Simulation summary

[r2SCAN] ZrPtAl in #190: distance to the convex hull = 0.0 meV atom⁻¹, cohesive energy (E_coh) = 6.13 eV atom⁻¹, N(E_F) = 0.64 per eV per atom, band value of the electronic specific heat coefficient = 4.53 mJ/(mol K²), calculated density = 9.78 g/cm³, formation enthalpy with spin-orbit coupling = -1.143 eV atom⁻¹
[r2SCAN] Ba₄Mg₃Au in #123: distance to the convex hull = 55 meV atom⁻¹, cohesive energy (E_coh) = 2.30 eV atom⁻¹, N(E_F) = 0.95 per eV per atom, band value of the electronic specific heat coefficient = 18.00 mJ/(mol K²), calculated density = 4.37 g/cm³, formation enthalpy with spin-orbit coupling = -0.213 eV atom⁻¹
[r2SCAN] Sr₅PdAg₂ in #55: distance to the convex hull = 28 meV atom⁻¹, cohesive energy (E_coh) = 2.65 eV atom⁻¹, N(E_F) = 0.64 per eV per atom, band value of the electronic specific heat coefficient = 12.08 mJ/(mol K²), calculated density = 4.46 g/cm³
[r2SCAN+rVV10] CaBi₂ in #141: distance to the convex hull = 12 meV atom⁻¹, cohesive energy (E_coh) = 3.07 eV atom⁻¹, N(E_F) = 0.29 per eV per atom, band value of the electronic specific heat coefficient = 2.07 mJ/(mol K²), calculated density = 8.30 g/cm³, formation enthalpy with spin-orbit coupling = -0.625 eV atom⁻¹; vs experiment: CaBi2 (Cmcm): Sommerfeld coefficient = 4.11 mJ/(mol K²) (after taking off 0.5 for impurity phases, from 0.9 to 1.8 K, from the heat capacity, on a single crystal)